crystal  symmetry  system  experiment  functional  remark  result
hafnium zirconium selenide HfZrSe6  Pm  -  -  r2SCAN  -  CBM effective mass 0.32 m_e
palladium telluride PdTe  P6_3/mmc  same cell size and shape as ScTe  -  RPBE  doubtful  mean Fermi speed 4.151 10⁵ m/s
barium tin germanide BaSn2Ge  Cmcm  -  -  r2SCAN  -  density 6.17 g/cm³; E_compound − E_competing phases 93 meV per atom; energy of cohesion 3.54 eV per atom; total density of states (TDOS) at E_F 0.37 per eV per atom
Al2B2PN3  Fmm2  -  -  PBEsol  -  mean separation ⟨d⟩ between phosphorus and its 4 closest neighbors 2.060 Å
ThTe2  P-3m1  compare: structure  -  PBEsol  -  volume calculated with the PBEsol functional 38.72 Å³/atom; energy of formation ΔE_f (GGA-PBEsol) -1.059 eV per atom
bismuth thorium sulfide Bi2Th5S13  R-3m  -  -  r2SCAN+rVV10  -  density 5.71 g/cm³; E_compound − E_competing phases 171 meV per atom; energy of cohesion 5.53 eV per atom
BaSnTe2  R-3m  -  -  r2SCAN+rVV10  -  CBM effective mass 0.29 m_e
tantalum beryllium boride TaBeB  Pnma  -  -  r2SCAN  -  formation energy -0.55 eV per atom
beryllium aluminum phosphide Be3Al2P4  I-42m  -  -  r2SCAN  -  density 2.31 g/cm³; E_compound − E_competing phases 62 meV per atom; energy of cohesion 4.02 eV per atom
HfSiC2  P-4m2  -3% uniaxial strain along [100], other dimensions held  -  PBE  -  calculated energy gap 0.00 eV
orthorhombic NaClO4  Cmcm  -  -  HSE06  -  calculated energy gap 7.89 eV
spinel NiCr2O4  Fd-3m  -  volume 10.24 Å³/atom (302 K, diffraction)  r2SCAN  -  average volume per atom 10.2 Å³/atom
tungsten molybdenum selenide WMoSe4  Pmma  ultrathin sheet, layer count 3  Mo0.5W0.5Se2 (monolayer, P63/mmc): optical gap 1.57 eV (monolayer, 300 K, photoluminescence)  LDA  -  calculated energy gap 0.91 eV
NaCuNb2O6  C2/m  -  -  HSE06  -  calculated energy gap 2.90 eV
Zn2GeS4  I-4  -  -  HSE06  -  average volume per atom 21.0 Å³/atom
CdCl2  -  sheet, two layers, turned 180°, Cl over Cl  -  r2SCAN+D3(BJ)  -  binding energy per unit area between the two layers 0.111 J m-2
ThMn12-type ZrFe12  -  -  -  r2SCAN  -  density 7.61 g/cm³; E_compound − E_competing phases 51 meV per atom; energy of cohesion 4.75 eV per atom; total density of states (TDOS) at E_F 0.54 per eV per atom
ScTeI  Pmmn  -  -  r2SCAN+D4  -  formation energy -1.44 eV per atom
ytterbium indium fluoride Yb3InF  Pm-3m  -  -  r2SCAN  -  K_0 46 GPa
manganese nickel nitride MnNi3N  Pm-3m  -  -  r2SCAN  -  average volume per atom 10.6 Å³/atom
Ti-Pd compound TiPd3  I4/mmm  -  -  PBEsol  -  lowest principal resistivity ρ_min at 300 K (phonon scattering only) 8.40 μΩ cm; electrical resistivity anisotropy ratio (max/min) 4.02; phonon-limited electrical resistivity at 77 K from the Ziman formula 1.54 μΩ cm; phonon-limited (1/ρ)(dρ/dT) at T = 300 K 0.368 % per K; Drude transport lifetime τ_tr at T = 300 K 41.8 fs; DFT-PBEsol intraband plasma frequency 3.23 eV
Ni3TlAs  P-6m2  -  -  a learned potential, quasi-harmonic to first order, on a structure that the potential relaxed and DFT didn't  -  direction-averaged linear CTE at 300 K (MLIP) 16.7 ppm/K; Grüneisen parameter γ at 300 K (MLIP) 2.47; thermal pressure coefficient αK_T at 300 K (MLIP) 6.72 MPa/K; MLIP-predicted coefficient of thermal expansion α_a at 300 K 14.1 ppm/K; α_b (300 K, MLIP) 14.1 ppm/K; thermal expansion coefficient along the c axis at 300 K from a machine-learned potential 22.0 ppm/K
vanadium chloride VCl2  Pnn2  -  -  r2SCAN+U+rVV10  -  magnetization M 0.00 μ_B/atom
silver gold iodide AgAuI2  C2  -  -  LDA  -  average volume per atom 28.8 Å³/atom